Laboratory data

[measured] Mg2NF (I41/amd, 16 atoms per cell, diffraction): conventional cell volume = 176 Å³
[measured] Cs2TiF6 (P-3m1, Z = 1, 295 K, diffraction): conventional cell volume = 167 Å³
[measured] ScNbN2 (ScMN2-type (inverse MAX phase), P63/mmc, 8 atoms per cell, powder X-ray diffraction): conventional cell volume = 86 Å³
[measured] Nb (bcc, Im-3m, 2 atoms per cell, 273 K): conventional cell volume = 36 Å³
[measured] BaCu4S3 (Pnma, 32 atoms per cell, diffraction): conventional cell volume = 577 Å³
[measured] Cs4PbO4 (P21/c, Z = 4, diffraction): conventional cell volume = 959 Å³
[measured] C5H2N2S2 (P21/c, Z = 4, 291 K, diffraction): conventional cell volume = 575 Å³
[measured] PtSn (niggliite, P63/mmc, Z = 2): conventional cell volume = 80 Å³
[measured] CuDy3GeSe7 (hexagonal, P63, 24 atoms per cell, single crystal): conventional cell volume = 549 Å³
[measured] C6H15O7N3 (P21, 62 atoms per cell, 293 K, diffraction): conventional cell volume = 548 Å³
[measured] WS2 (rhombohedral, R3m, hexagonal axes, 9 atoms per cell): conventional cell volume = 160 Å³
[measured] C4H5O5N3 (P-1, Z = 2, 170 K, diffraction): conventional cell volume = 335 Å³
[measured] CsAlO2 (Fd-3m, Z = 8, diffraction): conventional cell volume = 531 Å³
[measured] Ti3Al (P63/mmc, Z = 2): conventional cell volume = 133 Å³
[measured] B13P2 (B4C type, rhombohedral, R-3m, Z = 3, hexagonal axes): conventional cell volume = 368 Å³
[measured] Er3InN (Pm-3m, Z = 1, diffraction): conventional cell volume = 106 Å³